Computed values

Crystal & Space group & Case & expt. & Functional & Remark & Result \\
\hline
CuNbS3 & Pnma & - & - & DFT-HSE06 & - & calculated band gap 1.01 eV \\
TiSi (110) deposited on CaNb2O6 (010) & - & - & - & r2SCAN+rVV10 & - & shortest nearest-neighbor distance across the interface 1.72 Å; interface dipole potential step ΔV -0.04 eV \\
tetragonal MoNbAl2 & P4/mmm & - & - & DFT-PBEsol & - & lowest zone-centre optic mode frequency (negative when imaginary) 208.3 cm⁻¹ \\
3C-SiC & - & +4.5% (111) biaxial strain & unstrained SiC (F-43m): volume = 10.35 Å³/atom (diffraction) & GFN1-xTB (tight binding) & - & average volume per atom 12.1 Å³/atom \\
cubic Ti6Os7Al16 & Fm-3m & - & - & DFT-r2SCAN & - & calculated band gap 0.00 eV \\
monoclinic AcCrOSe2 & C2/m & - & - & DFT-r2SCAN & - & maximum sphere-projected spin moment 2.99 μ_B \\
orthorhombic Gd2HfO5 & Pnma & - & - & DFT-r2SCAN & - & shear modulus 63.8 GPa; Young's modulus (Y) 164 GPa; Poisson's ratio 0.29; mass density 8.09 g/cm^3; bulk modulus 129 GPa; A^U 0.22 \\
orthorhombic Bi2WO6 & Pca2_1 & N replacing O, 4a (0.23, 0.27, 0.85) & - & DFT-HSE06 & further charges may be stable & E(2+/3+) - E_VBM 0.42 eV; E_CBM - E(2+/3+) 2.93 eV; E(−/2+) - E_VBM 1.44 eV; E_CBM - E(−/2+) 1.92 eV \\
orthorhombic NbIrSi & Pnma & - & - & HSE06+SOC & - & σa/τ (undoped, 300 K) 62 ×10¹⁸ per Ω m s; σa/τ (undoped, 600 K) 61 ×10¹⁸ per Ω m s; σa/τ (undoped, 900 K) 60 ×10¹⁸ per Ω m s; undoped conductivity σ along lattice vector b divided by scattering time τ at room temperature 76 ×10¹⁸ per Ω m s; undoped conductivity σ along lattice vector b divided by scattering time τ at 600 K 79 ×10¹⁸ per Ω m s; undoped conductivity σ along lattice vector b divided by scattering time τ at 900 K 84 ×10¹⁸ per Ω m s \\
monoclinic K5PaS5 & C2/m & - & - & r2SCAN+rVV10 & - & b-axis hole effective mass 3.2 m0; hole effective mass at 5° from the normal to the ab plane 8.5 m0; hole effective mass mh* at 5° from [100] 17 m0 \\
monoclinic SnVF4 & P2_1/c & - & - & r2SCAN+U+rVV10 & - & ΔHf -2.70 eV atom⁻¹ \\
trigonal CsCo4Cl8 & P3 & - & - & r2SCAN+U+rVV10 & - & formation energy relative to the convex hull 137 meV per atom; mass density 3.33 g/cm^3 \\